DFT results

PBEsol+DMFT gives Co2PtCuO4 in P2/c (at 4 GPa) a theoretical band-gap energy of 0.00 eV. r2SCAN gives the (1 0 1) facet of CdAg4K2F16 in P422 (remark: may be polar) a surface energy per unit area of 0.40 J m⁻². r2SCAN gives the Pt3Re/a-Al2O3 interface (remark: a learned potential made the glass; this method failed a lab check: effective work function on HfO₂) an effective work function of the metal on the dielectric of 5.257 eV. r²SCAN+rVV10 gives R3c BiFeO3(11-20) on P42/mnm SnO2(100) a shortest film–substrate distance of 1.96 Å. r2SCAN gives Ga3Au5La in Cmcm a first-neighbor distance r(Au–Ga) of 2.49 Å and a first-neighbor distance r(La–Au) of 3.32 Å. PBEsol predicts that BaPtGe3 in I4mm has an atomic volume of 21.1 Å^3/atom. Experimentally, BaPtGe3 (I4mm) has a volume of 21.31 Å³/atom (293 K, diffraction). r2SCAN predicts that IrZr4C2 in Cmcm has an unscreened Drude plasma energy of 2.86 eV, a minimum unscreened plasma energy over polarizations of 1.85 eV, an energy of the lowest-lying plasmon of 18.55 eV, a solar absorptance αs (opaque) of 45 %, a luminous transmittance T_lum for a 10 nm thin film of 32 % and a hyperbolic spectral bandwidth Δ(ħω) of 0.00 eV. r2SCAN gives AmCm3V4O16 in C222 an E_above_hull of 0.0 meV/atom, a cohesive energy per atom of 6.37 eV per atom, a density ρ of 7.01 g/cm^3, a net magnetisation of 1 μB per formula unit and a ΔEf with SOC of -3.128 eV per atom. r2SCAN predicts that lithium indium diphosphate in P21 has an electron effective mass for density of states calculations of 0.55 m_e, a 300 K effective density of conduction-band states NC of 1e+19 per cm³, an energy distance from the lowest conduction band to the next of 1.76 eV, a valence-band hole effective mass of 11 m_e, a hole DOS effective mass of 13 m_e and a valence band effective density of states Nv at 300 K of 1.2e+21 per cm³. r2SCAN gives the (1 0 1) facet of Rh3Hf2Ca in P4/mmm (outermost layer Hf, subsurface Rh) a surface energy per unit area of 1.95 J m⁻². PBEsol gives hafnium silicate in Cmmm (+1.2% equibiaxial strain in (010)) an effective mass of electrons of 0.50 m_e. r2SCAN predicts that Zr5PtGa2 in I4/mcm has a Zr 4d orbital occupancy per atom of 3.0, an occupied Zr 4d band center relative to the Fermi level of -1.58 eV, a Pt 5d orbital occupancy per atom of 8.8, an occupied Pt 5d band center relative to the Fermi level of -3.82 eV, a Ga 4s orbital occupancy per atom of 1.1 and an occupied Ga 4s band center relative to the Fermi level of -6.63 eV.